DFT (r2SCAN) gives NaLiZnTe₂ in P3m1 ((0001) biaxial strain, ε = +1.5%) a volume of 26.7 Å³/atom. r²SCAN shifted to the HSE06 gap gives LaCu₃Se₃ in P-31m a refractive index at long wavelengths of 2.97, an electronic permittivity of 8.80, a refractive index at 589 nm of 3.54, a birefringence at long wavelengths of 0.132, a birefringence at 589 nm of 0.260 and an onset of direct absorption at 1 per μm of 2.29 eV. DFT (r2SCAN) gives Co₃Ge in Fm-3m a unscreened plasma energy of free electrons of 6.43 eV, a lowest plasmon of 18.10 eV, a sunlight absorbed by an opaque piece of 40 %, a daylight through a 10 nm film of 21 % and a mean interband ε2 from 800 to 2500 nm of 9.1. r²SCAN shifted to the HSE06 gap predicts that Ba₂CaCrN₄ in Pmmn has a refractive index at 589 nm (along a) of 2.70, a refractive index at 589 nm (along b) of 2.77 and a refractive index at 589 nm (along c) of 2.67. In the lab, unstrained RbZn4As3 (P4/mmm) shows a band gap of 0.58 eV (polycrystal, Arrhenius fit of intrinsic resistivity above 595 K). hybrid DFT (HSE06) predicts that RbZn₄As₃ in P4/mmm ((001) biaxial strain, ε = +1%) has a computed band gap of 0.45 eV. HSE06+D3 predicts that a sheet of ScAgP2Se6 in P-31c (3 layers) has a mean distance to the nearest neighbour of 2.308 Å. DFT (r2SCAN) gives CuGa5O8 in F-43m a rms displacement along one axis at 298 K (Cu) of 0.112 Å, a rms displacement along one axis at 298 K (Ga) of 0.069 Å and a rms displacement along one axis at 298 K (O) of 0.073 Å. r²SCAN+DMFT at 600 K with a fixed double counting, paramagnetic, from the conductivity under 0.5 eV predicts that D019 Fe₃Sn in P6₃/mmc (double counting: fixed, bands: r2scan, kelvin: 600, wavelength: 5000) has a plasma energy of the conductivity under 0.5 eV by DMFT of 3.99 eV. r²SCAN with HSE06 band edges gives interstitial H in Ba8Al10O5(BO3)12 in P-1 (in the growth that favours it most) a formation energy with Fermi level at valence band top (charge +1) of -2.01 eV and a formation energy with Fermi level at valence band top (charge -1) of 5.76 eV. DFT (r2SCAN) gives Ca₂In₈Al in P4/mmm a reflectance (450 nm) of 77 %, a reflectance (550 nm) of 77 %, a reflectance (633 nm) of 79 % and a reflectance (650 nm) of 80 %. AM05 gives hexagonal PtSn a density of states within about 0.2 eV of the Fermi level of 0.363 states/eV per atom and a mean Fermi velocity of 9.737 10⁵ m/s. r²SCAN+U gives La8CuMn7O24 in P4/mmm an electrons per atom (filled shells, Mn 3d) of 4.9, a band centre from the Fermi level (filled shells, Mn 3d) of -4.81 eV, an electrons per atom (filled shells, O 2p) of 5.0 and a band centre from the Fermi level (filled shells, O 2p) of -4.61 eV. DFT-PBEsol predicts that Al2BP3 in I-4m2 (+4.5% shear strain between [001] and [110]) has a lowest optical phonon at the zone centre (negative if imaginary) of 117.7 cm⁻¹, a mean lattice thermal conductivity at 300 K of 40.51 W/(m K), a lattice thermal conductivity across the c axis at 300 K of 43.74 W/(m K) and a mean lattice thermal conductivity at 300 K with a single isotope of each element of 40.81 W/(m K). PBEsol+DMFT predicts that Zr3NbO8 in P-43m has a largest lasting moment of a d shell in the paramagnet of 0.892 μB and a largest instantaneous moment of a d shell of 1.485 μB. r²SCAN+U gives Mn2FeF6 in P42/mnm a rms displacement along one axis at 298 K (Mn) of 0.093 Å, a rms displacement along one axis at 298 K (Fe) of 0.087 Å and a rms displacement along one axis at 298 K (F) of 0.120 Å. r²SCAN+rVV10 predicts that Ba₂Sr₅Bi₃O₂ in I4/mmm has a volume of 31.2 Å³/atom.